r2SCAN run on Ag1 Mg1 Sc2 (P4/mmm, #123) finished: CIE L* = 77, redness (a*) = 0.00, CIELAB yellow-blue coordinate b* = 1, CIE 1976 a,b chroma = 1
r2SCAN+D3(BJ) run on S3 Se3 Ti1 Zr2 (Cm, #8), sheet, number of layers: 1 finished: cleaving energy = 0.35 J/m²
r2SCAN run on ilmenite-type MgSnO3 (R-3), (0001) surface, ending in Mg over 3 O, from the bulk band edges finished: surface electron affinity χ = 2.69 eV
MACE-MPA-0 (machine-learned potential) run on chalcopyrite silver aluminum ditelluride, In_Ag, substitution level 1/8 finished: substitution energy = 0.94 eV
r2SCAN run on germanium(IV) oxide (I4/m, #87) finished: average volume per atom = 11.3 A^3/atom [experimental value: GeO2 (P42/mnm): volume = 9.23 Å³/atom (diffraction)]
CAM-B3LYP run on alpha-sodium aluminum dioxide finished: median optical transition energy = 17.97 eV
r2SCAN run on Ba2 Eu1 O8 V2 (R-3m, #166) finished: mean Bader basin volume V_Bader of Ba = 22.1 Å^3, mean Bader basin volume V_Bader of Eu = 19.1 Å^3, mean Bader basin volume V_Bader of V = 7.4 Å^3, mean Bader basin volume V_Bader of O = 15.1 Å^3
r2SCAN+rVV10 run on Ba1 S3 Se1 (P21/m, #11) finished: m*h,b = 0.41 m₀, hole effective mass perpendicular to the bc plane = 0.86 m₀, hole effective mass along [001] = 9.9 m₀
r2SCAN run on Ag1 Cl6 Os1 (P42/m, #84) finished: Néel transition temperature = 36 K, T_ord (mean field) = 97 K, Weiss temperature θW = -129 K, bandwidth of spin-wave excitations = 19 meV, maximum spin-wave velocity = 13 km/s
r2SCAN+rVV10 run on HfN(100)/Rb2HgO2(001) stack, coincidence cell 2 finished: shortest interfacial contact distance = 1.84 Å, potential step due to the interface dipole = 1.36 eV
r2SCAN run on Ba2 Ge3 Zn5 (Ibam, #72) finished: CIE L* = 77, redness (a*) = -3, CIELAB yellow-blue coordinate b* = -2, CIE 1976 a,b chroma = 3
SevenNet-0 (machine-learned potential) run on Ba2 F2 O1 Se2 V2 (I4/mmm, #139), [100] axis strained by +1.5%, remaining dimensions unchanged (remark: not the ground state; without LO-TO splitting) finished: highest phonon wavenumber at q = 0 (without LO–TO splitting) = 229 cm^-1
r2SCAN run on Ag1 Cu3 (R-3m, #166) finished: Cu 3d partial density of states at the Fermi level per eV per Cu atom = 0.094, Ag 4d partial density of states at the Fermi level per eV per Ag atom = 0.045
r2SCAN+U run on Co1 O4 Sr2 (P21/c, #14) finished: average volume per atom = 14.9 A^3/atom
r2SCAN run on O6 Pa1 Sc1 V1 (C2, #5) finished: Sc 3d electron count per atom (filled states) = 1.2, centroid of the occupied Sc 3d PDOS (E_VBM = 0) = -4.29 eV, Pa 6d electron count per atom (filled states) = 1.5, centroid of the occupied Pa 6d PDOS (E_VBM = 0) = -4.86 eV, Pa 5f electron count per atom (filled states) = 1.4, centroid of the occupied Pa 5f PDOS (E_VBM = 0) = -3.49 eV
r2SCAN run on Cd2SiSeS3 (P1) (remark: doubtful) finished: hole conductivity effective mass (directional harmonic mean) = 0.760 m₀